First-principles data

hybrid DFT (HSE06) run on ordered Cs₀.₅K₁.₅CdSn (space group Pm, no. 6) finished: calculated band gap = 0.43 eV
hybrid DFT (HSE06) run on C₈H₁₁Cl₂N₃O₄ (space group P1̄, no. 2) finished: calculated band gap = 4.79 eV
r2SCAN+rVV10 run on Na₂NdBiTe₄ (space group P2/m, no. 10) (remark: 4f levels left out) finished: calculated band gap = 1.66 eV
hybrid DFT (HSE06) run on brannerite-type ZnV₂O₆, -1.5% biaxial strain in the (010) plane finished: calculated band gap = 3.55 eV; vs measured: unstrained ZnV2O6 (C2/m): band gap 2.09 eV (powder, diffuse reflectance)
hybrid DFT (HSE06) run on SbH₄PO₄F₆ (space group C2/c, no. 15) finished: calculated band gap = 6.59 eV
CAM-B3LYP run on BaMn₂As₂ (space group I4/mmm, no. 139), on the r2SCAN structure finished: calculated band gap = 3.56 eV; vs measured: band gap 0.86 eV (single crystal, infrared transmission)
hybrid DFT (HSE06) run on InPO4 (space group I-4) finished: calculated band gap = 5.30 eV; vs measured: InPO4 (orthorhombic, Cmcm): band gap 4.5 eV
hybrid DFT (HSE06) run on Lu₀.₇₅In₁.₂₅O₃ (space group Ia3̄, no. 206), configurationally random alloy finished: calculated band gap = 3.53 eV
hybrid DFT (HSE06) run on C19H31ClN2O (space group P1) finished: calculated band gap = 5.70 eV
DFT (LDA) run on Ni2Si (space group Fm-3m) finished: calculated band gap = 0.00 eV; vs measured: Ni2Si (Pnma): band gap 0 eV (metallic, no gap)
WC run on hawleyite (CdS), -0.5% biaxial strain in the (110) plane finished: calculated band gap = 0.97 eV; vs measured: unstrained CdS (sphalerite, F-43m): band gap 2.42 eV (298 K)
hybrid DFT (HSE06) run on Bi₀.₁Lu₀.₉VO₄ (space group I4₁/a, no. 88), configurationally random alloy finished: calculated band gap = 3.76 eV
hybrid DFT (HSE06) run on PtTi₉O₂₀ (space group Cmmm, no. 65) finished: calculated band gap = 2.51 eV
HSE06+D3 run on γ-CuI finished: calculated band gap = 2.74 eV; vs measured: band gap 2.95 eV
DFT (r2SCAN) run on Y₃Cu₄Ga₂ (space group C2/m, no. 12) finished: calculated band gap = 0.00 eV
hybrid DFT (HSE06) run on Ca₂P₂S₆ (space group C2/m, no. 12) finished: calculated band gap = 3.64 eV
hybrid DFT (HSE06) run on Zr₂Ni₂SnSb (space group I4̄2d, no. 122) finished: calculated band gap = 0.00 eV
WC run on YTlSSe (space group P6̄m2, no. 187), -3.6% uniaxial strain along [0001], other dimensions held finished: calculated band gap = 0.94 eV
hybrid DFT (HSE06) run on NaAgSnBr₆ (space group P312, no. 149) finished: calculated band gap = 1.78 eV
hybrid DFT (HSE06) run on K3PmDy2O6 (space group C2/m) (remark: 4f levels left out) finished: calculated band gap = 5.39 eV
r2SCAN+D4 run on Nb₂IrS₇ (space group C2/m, no. 12) finished: calculated band gap = 0.25 eV
HSE12s run on ScZr4Sn (space group Cmmm) finished: calculated band gap = 0.00 eV
DFT (LDA) run on YGaH₆ (space group R3̄m, no. 166), +2% biaxial strain in the (0001) plane, other dimensions held finished: calculated band gap = 0.00 eV
hybrid DFT (HSE06) run on Sr₂Co₂O₅ (space group P4/mmm, no. 123) finished: calculated band gap = 2.53 eV
DD-r2SCANH with spin-orbit coupling run on Nb₁₅MoO₄₀F (space group C2, no. 5) finished: calculated band gap = 3.91 eV
DFT-PBEsol run on CrNb2CN2 (space group Immm) finished: calculated band gap = 0.00 eV
an optimally tuned hybrid with spin-orbit coupling run on Cu₃GeP₇ (space group P2₁/m, no. 11) finished: calculated band gap = 0.45 eV
DD-r2SCANH with spin-orbit coupling run on Zn₂AlPN₄ (space group I4̄, no. 82) finished: calculated band gap = 5.12 eV
hybrid DFT (HSE06) run on CaMo₀.₂₅V₀.₇₅O₃ (space group Pnma, no. 62), configurationally random alloy finished: calculated band gap = 0.73 eV
hybrid DFT (HSE06) run on Ba₃Si₄Se (space group I4/mcm, no. 140) finished: calculated band gap = 1.21 eV
hybrid DFT (HSE06) run on Rb₂V₃F₈ (space group C2/m, no. 12) finished: calculated band gap = 2.98 eV
HSE06 with spin-orbit coupling run on GeSe (space group R3̄m, no. 166) finished: calculated band gap = 0.23 eV; vs measured: GeSe (orthorhombic, Pnma): band gap 1.16 eV